Within LDA, BaLaAl2Ge2 in No. 25 is found to have an electronic density of states near the Fermi level (within about 0.2 eV) of 0.425 states/eV per atom.
Within WC, nickel monosilicide in No. 62 (on the lattice of PtSi) is found to have an electronic density of states near the Fermi level (within about 0.2 eV) of 0.335 states/eV per atom.
Within PBEsol, SbB3N4 in No. 215 is found to have an electronic density of states near the Fermi level (within about 0.2 eV) of 0.357 states/eV per atom.
elemental rhodium in No. 225 was studied in PBE, where its electronic density of states near the Fermi level (within about 0.2 eV) equals 1.356 states/eV per atom and its Fermi velocity averaged over the Fermi surface equals 5.905 10⁵ m/s.
HfZrAlN3 in No. 107 was studied in PBEsol+SOC, where its electronic density of states near the Fermi level (within about 0.2 eV) equals 0.191 states/eV per atom.
Within PBEsol, rock-salt scandium monoselenide in No. 225 is found to have an electronic density of states near the Fermi level (within about 0.2 eV) of 0.589 states/eV per atom, a Fermi velocity averaged over the Fermi surface of 6.701 10⁵ m/s, a Drude ħω_p (rms average over x, y and z) of 6.116 eV and a direction-averaged ρλ of 9.313 10⁻¹⁶ Ω m².
NiCuAl in No. 156 was studied in RPBE, where its electronic density of states near the Fermi level (within about 0.2 eV) equals 0.537 states/eV per atom and its Fermi velocity averaged over the Fermi surface equals 4.949 10⁵ m/s.
Within r²SCAN, B2 PdCu in No. 221 (remark: doubtful) is found to have an electronic density of states near the Fermi level (within about 0.2 eV) of 0.569 states/eV per atom.
Within r²SCAN, hcp scandium (at 2 GPa) is found to have an electronic density of states near the Fermi level (within about 0.2 eV) of 1.743 states/eV per atom and a Fermi velocity averaged over the Fermi surface of 2.638 10⁵ m/s.
Within PBE, hcp Re in P63/mmc is found to have an electronic density of states near the Fermi level (within about 0.2 eV) of 0.787 states/eV per atom.
LiCu2Zn in No. 225 was studied in r²SCAN, where its electronic density of states near the Fermi level (within about 0.2 eV) equals 0.275 states/eV per atom and its Fermi velocity averaged over the Fermi surface equals 11.54 10⁵ m/s.
Within SCAN, TiRh3 in No. 221 is found to have an electronic density of states near the Fermi level (within about 0.2 eV) of 0.851 states/eV per atom and a Fermi velocity averaged over the Fermi surface of 4.249 10⁵ m/s.
Within PBE, Ag3Au in No. 225 (on the lattice of Li3Au) is found to have an electronic density of states near the Fermi level (within about 0.2 eV) of 0.251 states/eV per atom and a Fermi velocity averaged over the Fermi surface of 13.54 10⁵ m/s.
Within PBEsol, TiRhCoAl in No. 99 is found to have an electronic density of states near the Fermi level (within about 0.2 eV) of 0.629 states/eV per atom, a Fermi velocity averaged over the Fermi surface of 2.685 10⁵ m/s, a Voigt–Reuss–Hill shear modulus of 73.52 GPa, a Young's modulus (Voigt–Reuss–Hill average) of 196.7 GPa, a second-order elastic constant C11 of 255.4 GPa and a second-order elastic constant C12 of 190.9 GPa.
Within vdW-DF-C09, AuCu3-type YIn3 in Pm-3m is found to have an electronic density of states near the Fermi level (within about 0.2 eV) of 0.438 states/eV per atom and a Fermi velocity averaged over the Fermi surface of 7.384 10⁵ m/s.
Within revPBE, TiRu3 in No. 139 is found to have an electronic density of states near the Fermi level (within about 0.2 eV) of 1.193 states/eV per atom and a Fermi velocity averaged over the Fermi surface of 3.479 10⁵ m/s.
Within PW91, TiWC in No. 119 is found to have an electronic density of states near the Fermi level (within about 0.2 eV) of 0.571 states/eV per atom.
Within r2SCAN+D3(BJ), In2TeP in Imma is found to have an electronic density of states near the Fermi level (within about 0.2 eV) of 0.195 states/eV per atom.
TiPt2 in No. 65 was studied in LDA (VWN), where its electronic density of states near the Fermi level (within about 0.2 eV) equals 1.075 states/eV per atom and its max. atomic spin moment ms equals 0.000 μB.
Within r²SCAN, body-centered cubic columbium (at 20 GPa) is found to have an electronic density of states near the Fermi level (within about 0.2 eV) of 1.292 states/eV per atom, a Fermi velocity averaged over the Fermi surface of 6.480 10⁵ m/s, a Drude ħω_p (rms average over x, y and z) of 10.24 eV and a direction-averaged ρλ of 3.638 10⁻¹⁶ Ω m². In experiments on Nb (Im-3m) at ambient pressure, the plasma energy is 7.91 eV (from infrared Drude fit, optical) and the product of resistivity and mean free path is 3.7 10⁻¹⁶ Ω m² (the empirical constant of Goodman and Kuhn).
Within LDA, Li2PtSb in No. 216 is found to have an electronic density of states near the Fermi level (within about 0.2 eV) of 0.293 states/eV per atom and a Fermi velocity averaged over the Fermi surface of 8.494 10⁵ m/s.
Within PBEsol, Ta2VN3 in P-6m2 (on the lattice of Ta2NbN3) is found to have an electronic density of states near the Fermi level (within about 0.2 eV) of 0.075 states/eV per atom.
rutile iridium(IV) oxide (+2.4% biaxial strain in the (001) plane) was studied in BLYP, where its electronic density of states near the Fermi level (within about 0.2 eV) equals 0.601 states/eV per atom, its strain-induced change in total energy equals 15.07 meV per atom and its average in-plane stress (tensile positive) equals 8.803 GPa.
Hf2CN in No. 166 was studied in optB88-vdW, where its electronic density of states near the Fermi level (within about 0.2 eV) equals 0.231 states/eV per atom and its Fermi velocity averaged over the Fermi surface equals 8.868 10⁵ m/s.